DFT results

crystal; symmetry; system; method; net magnetization [μB per atom]; measured
trigonal TaNb₂MoCo₈; P3m1; at 2.5 GPa; DFT-PBEsol; 0.1; -
YbTaO4; P2/c; -; DFT-r2SCAN; 0.2; saturation moment per atom 0.249 μB (M' monoclinic, powder, isothermal magnetization up to 14 T)
monoclinic MgMnAs₂O₇; P2₁/c; -; r2SCAN+U; 0.0; -
rhombohedral Ba₂RhGa; R3m; -; r2SCAN+rVV10; 0.1; -
tetragonal ordered TiCoPdGa₀.₅Al₀.₅; P4̄m2; on the lattice of Mn2Co2Pd2GaAl; AM05; 0.0; -
CsNiO2; Cmce; -; r2SCAN+U; 0.0; -
tetragonal Pb₂Cu(OH)₄Cl₂; P4mm; -; r2SCAN+U+rVV10; 0.0; -
tetragonal GdZrCo₄B₄; P4/mmm; -; DFT-r2SCAN; 0.0; -
rhombohedral BiPaO₄; R3̄m; -; DFT-HSE06; 0.0; -
orthorhombic Fe₃Al₂Si₄; Cmcm; -; r2SCANh; 0.0; -
orthorhombic Y₄CoPt₃; Pmm2; -; DFT-r2SCAN; 0.2; -
rhombohedral U₄Hf₃P₈; R3̄m; -; DFT-r2SCAN; 0.0; -